CsRbSn2O3 [R-3m], P_O, 1 in 12 by CAM-B3LYP -> largest spin moment on one atom 0.208 μB
Tl2GaCl3 [Immm] by r2SCAN+rVV10 -> field gradient Vzz (Tl) 2.11 ×10²¹ V/m², field gradient's asymmetry (Tl) 0.39, field gradient Vzz (Ga) 1.31 ×10²¹ V/m², field gradient's asymmetry (Ga) 0.46, quadrupole coupling size (Ga) 5.42 MHz, highest NQR line (Ga) 2.80 MHz
ZrSe2Cl2 [C2/m] by r2SCAN+rVV10 -> shear modulus 16 GPa, Young's modulus 40 GPa
MgBeSi2P4 [I-4] by r²SCAN -> lowest optical phonon at the zone centre (negative if imaginary) 150.6 cm⁻¹, mean electronic relative permittivity 8.331, long-wavelength refractive index (mean over directions) 2.886
CsNaCeS3 [P21/m] by r2SCAN + spin-orbit coupling -> valence spin splitting 0.00 meV, valence spin splitting coefficient α 0.00 eV Å, conduction spin splitting 0.00 meV, conduction spin splitting coefficient α 0.00 eV Å
Fe5Pd6Pt [Immm] by r²SCAN -> states at the Fermi level 0.59 per eV per atom
Mo2NCl7 [P-1] by r2SCAN+U+rVV10 -> energy of formation -0.83 eV per atom
magnesite (magnesium carbonate) [R-3c] by Boltzmann equation in the hybrid HSE06 -> share of the lattice thermal conductivity that is tunnelling between modes at 300 K by the Boltzmann equation in HSE06 2.24 %, ratio of the best direction's lattice thermal conductivity to the worst's at 300 K by the Boltzmann equation in HSE06 1.02, lattice thermal conductivity in its worst direction at 300 K by the Boltzmann equation in HSE06 14.97 W/(m K), mean width of the phonons, as a share of their frequency, at 300 K by the Boltzmann equation in HSE06 0.91 %, mean lattice thermal conductivity in HSE06 at 300 K 15.2 W/(m K) [observed: thermal conductivity = 7.95 W/(m K) (polycrystal, 99% dense, 308 K, measured on a machined disk)]
Li2ZrTeO6 [R3] by PBE0 -> energy of formation -2.19 eV per atom
Zn3In2S6 [P3m1] by r2SCAN+rVV10 and r2SCAN -> electron Frohlich coupling 0.491, electron polaron binding 16 meV, electron polaron mass 0.18 m_e
Ca2PdGa6 [C2/m] by r²SCAN -> absorption of a small sphere in water (400 to 700 nm) 13 μm²/μm³, absorption of a small sphere in water (700 to 1350 nm) 4.1 μm²/μm³
BaGd2Si3O10 [P21/m] by r2SCAN shifted to the HSE06 gap -> refractive index at 589 nm (along b) 1.72, refractive index at 589 nm (at 42° from c) 1.74, refractive index at 589 nm (at 26° from a) 1.75
CsNaPbS2 [C2/m] by HSE -> theoretical band gap 2.41 eV
HfSiS0.5Se0.5 [P4/nmm], random solid solution by r2SCAN+rVV10 -> mixing energy 9.5 meV/atom, interaction parameter 0.115 eV per shared site, density 8.41 g/cm³, volume above Vegard's law 0.1 %
MgScCrS4 [Imma] by r2SCAN and PBEsol+U -> highest polar longitudinal frequency 413 cm-1
potassium iron(III) diphosphate [P21/c] by r2SCAN+U -> density 3.05 g/cm³
Mg2LaTaN4 [Pmn21], As substituting for N (site 1 of 3), 1 in 16 by PET-MAD-S 1.6 (machine-learned potential) -> substitution energy 1.55 eV
BaBi4O6Cl2 [I4/mmm], V_Bi⁰ (site 1 of 2), 26-atom cell by HSE03 -> density of states within about 0.4 eV of the Fermi level 0.551 states/eV per atom
AgMg2InS4 [Cm], (001) surface by r²SCAN -> surface energy 0.51 J/m²
Cr2GeVSe6 [R3] by r²SCAN -> energy of formation -0.65 eV per atom
SrCaMnS3 [Pnma] by r²SCAN -> mean Bader charge (Sr) 1.53 e, mean Bader charge (Ca) 1.54 e, mean Bader charge (Mn) 1.14 e, mean Bader charge (S) -1.40 e
ordered BaSe0.5S0.5 [R-3m], V_S, in the growth that favours it most by r2SCAN+rVV10 with HSE06 band edges (remark: further charges may be stable) -> formation energy with Fermi level in mid gap -0.92 eV
stannite Cu2MnSnS4 [I-42m] by r²SCAN -> rms displacement along one axis at 0 K (Cu) 0.055 Å, rms displacement along one axis at 0 K (Mn) 0.051 Å, rms displacement along one axis at 0 K (Sn) 0.039 Å, rms displacement along one axis at 0 K (S) 0.052 Å
AgBi2InSe5 [Cmc21] by r2SCAN+rVV10 -> energy of formation -0.41 eV per atom